Simulation summary

zirconium tungsten aluminum carbide (ZrW₃Al₂C₂) (P3m1, #156) by r2SCAN => min. optical phonon freq. at Γ (imag. as negative) 64.49 1/cm
zinc selenide (ZnSe), -1.6% uniaxial strain along [001] by PBEsol => min. optical phonon freq. at Γ (imag. as negative) 211.6 1/cm, mean phonon thermal conductivity κ_ph at a temperature of 300 K 20.36 W m⁻¹ K⁻¹, in-plane (⊥ c) lattice thermal conductivity at 300 K 20.45 W m⁻¹ K⁻¹, c-axis lattice thermal conductivity at 300 K 20.17 W m⁻¹ K⁻¹, mean phonon thermal conductivity κ_ph at 300 K, excluding phonon-isotope scattering 21.44 W m⁻¹ K⁻¹ [lab value: unstrained ZnSe (F-43m): thermal conductivity 0.19 W/(cm K) (298 K), thermal conductivity 18 W/(m K) (300 K, CVD material), thermal conductivity 19 W/(m K) (300 K)]
rock-salt TiC (Fm-3m), +1.6% biaxial strain in the (110) plane, other dimensions held by PET-OMAD-S (machine-learned potential) => min. optical phonon freq. at Γ (imag. as negative) 472.1 1/cm
GaAlAsSb (P3m1, #156), -1.5% biaxial strain in the (0001) plane by PBE => min. optical phonon freq. at Γ (imag. as negative) 47.15 1/cm
LaRu2As2 (I4/mmm) by r2SCAN => min. optical phonon freq. at Γ (imag. as negative) 89.07 1/cm
rutile rhodium dioxide by PBE => min. optical phonon freq. at Γ (imag. as negative) 132.0 1/cm
AgNiAl₃ intermetallic (P3m1, #156) by PET-OMat-S (machine-learned potential) => min. optical phonon freq. at Γ (imag. as negative) 127.0 1/cm
cadmium mercury selenide (CdHgSe₂) (R3m, #160) by PET-OMAD-S (machine-learned potential) => min. optical phonon freq. at Γ (imag. as negative) 25.47 1/cm
HfAg₂In intermetallic (Fm3̄m, #225) by LDA => min. optical phonon freq. at Γ (imag. as negative) 115.0 1/cm
WC-type NbN (P-6m2) by PET-OMAD-S (machine-learned potential) => min. optical phonon freq. at Γ (imag. as negative) 502.9 1/cm
zirconium tungsten aluminum carbide (ZrWAlC) (P6̄m2, #187) by PET-OMAD-S (machine-learned potential) => min. optical phonon freq. at Γ (imag. as negative) 65.24 1/cm
indium phosphide (InP), +2% uniaxial strain along [111], other dimensions held by Vashishta (force field) => min. optical phonon freq. at Γ (imag. as negative) 301.5 1/cm
rhenium phosphide (ReP₂) (P6₃/mmc, #194) by PBEsol => min. optical phonon freq. at Γ (imag. as negative) 103.8 1/cm
scandium indium gallium nitride (ScInGaN₃) (P3m1, #156) by PBEsol => min. optical phonon freq. at Γ (imag. as negative) 110.2 1/cm, average high-frequency dielectric constant 9.469, mean phonon thermal conductivity κ_ph at a temperature of 300 K 5.569 W m⁻¹ K⁻¹, in-plane (⊥ c) lattice thermal conductivity at 300 K 5.820 W m⁻¹ K⁻¹, c-axis lattice thermal conductivity at 300 K 5.068 W m⁻¹ K⁻¹, mean phonon thermal conductivity κ_ph at 300 K, excluding phonon-isotope scattering 5.578 W m⁻¹ K⁻¹
NiCuAl₂ intermetallic (P4/mmm, #123) by PBE => min. optical phonon freq. at Γ (imag. as negative) 143.0 1/cm
LiAsCl6 (R-3) by PBEsol => min. optical phonon freq. at Γ (imag. as negative) 77.94 1/cm
CaSiF6 (Fm-3m) by PET-MAD-S 1.6 (machine-learned potential) => min. optical phonon freq. at Γ (imag. as negative) -36.61 1/cm
Al₂PSb (P4̄m2, #115) by PBEsol => min. optical phonon freq. at Γ (imag. as negative) 90.38 1/cm, mean phonon thermal conductivity κ_ph at a temperature of 300 K 32.30 W m⁻¹ K⁻¹, in-plane (⊥ c) lattice thermal conductivity at 300 K 36.30 W m⁻¹ K⁻¹, c-axis lattice thermal conductivity at 300 K 24.30 W m⁻¹ K⁻¹, mean phonon thermal conductivity κ_ph at 300 K, excluding phonon-isotope scattering 33.08 W m⁻¹ K⁻¹
RuIrCuPt intermetallic (P4mm, #99) by PET-OMat-S (machine-learned potential) => min. optical phonon freq. at Γ (imag. as negative) 91.91 1/cm
magnesium oxide (MgO), +2% biaxial strain in the (110) plane by PBEsol => min. optical phonon freq. at Γ (imag. as negative) 332.9 1/cm
Mg₃NF₃ (Pm3̄m, #221), +2.4% biaxial strain in the (111) plane, other dimensions held by PBEsol => min. optical phonon freq. at Γ (imag. as negative) 186.3 1/cm
ceria (CeO2) (Fm-3m), at 4 GPa by PBEsol => min. optical phonon freq. at Γ (imag. as negative) 295.9 1/cm, average high-frequency dielectric constant 7.744, direction-averaged n(0) 2.783, refractive index difference n_e − n_o 0.000 [lab value: CeO2 (cubic, Fm-3m) at ambient pressure: refractive index 2.2 (at 5000 nm); CeO2 (fluorite, Fm-3m) at ambient pressure: electronic permittivity 5.31]
calcium sulfate (CaSO₄) (F4̄3m, #216), +1% uniaxial strain along [001], other dimensions held by MACE-MPA-0+D3(BJ) (machine-learned potential) => min. optical phonon freq. at Γ (imag. as negative) -55.69 1/cm
cubic cadmium fluoride, at 3 GPa by PBEsol => min. optical phonon freq. at Γ (imag. as negative) 240.6 1/cm, mean phonon thermal conductivity κ_ph at a temperature of 300 K 5.700 W m⁻¹ K⁻¹, mean phonon thermal conductivity κ_ph at 300 K, excluding phonon-isotope scattering 5.724 W m⁻¹ K⁻¹ [lab value: CdF2 (Fm-3m) at ambient pressure: thermal conductivity 4.4 W/(m K) (300 K, steady-state longitudinal heat flow)]
yttrium gallium nitride (YGaN₂) (I4̄2d, #122) by LDA => min. optical phonon freq. at Γ (imag. as negative) 172.2 1/cm
HfSnN₂F₂ (P4̄m2, #115) by SevenNet-l3i5 (machine-learned potential) => min. optical phonon freq. at Γ (imag. as negative) 84.06 1/cm
CsCl-type TiRu, +1.6% biaxial strain in the (110) plane by PBEsol => min. optical phonon freq. at Γ (imag. as negative) 212.8 1/cm
lithium fluoride (LiF), -2% biaxial strain in the (111) plane by PBEsol => min. optical phonon freq. at Γ (imag. as negative) 341.8 1/cm
layered lithium cobalt oxide, -1.5% biaxial strain in the (0001) plane by RPBE => min. optical phonon freq. at Γ (imag. as negative) 256.5 1/cm
IrCo2Ag (P4/mmm) by PET-OMat-S (machine-learned potential) => min. optical phonon freq. at Γ (imag. as negative) 89.73 1/cm
alpha-boron, at 5 GPa by PBEsol => min. optical phonon freq. at Γ (imag. as negative) 488.3 1/cm, mean phonon thermal conductivity κ_ph at a temperature of 300 K 123.7 W m⁻¹ K⁻¹, in-plane (⊥ c) lattice thermal conductivity at 300 K 95.98 W m⁻¹ K⁻¹, c-axis lattice thermal conductivity at 300 K 179.2 W m⁻¹ K⁻¹, mean phonon thermal conductivity κ_ph at 300 K, excluding phonon-isotope scattering 145.1 W m⁻¹ K⁻¹ [lab value: B (phase not stated) at ambient pressure: thermal conductivity 27 W/(m K) (crystalline); B (β-rhombohedral, R-3m) at ambient pressure: thermal conductivity 0.276 W/(cm K) (polycrystal, 300 K, recommended value, high purity), thermal conductivity 27.4 W/(m K) (298 K)]
TiRhAl₂ intermetallic (P4/mmm, #123), on the lattice of TiAgAl2 by r2SCAN => min. optical phonon freq. at Γ (imag. as negative) 92.80 1/cm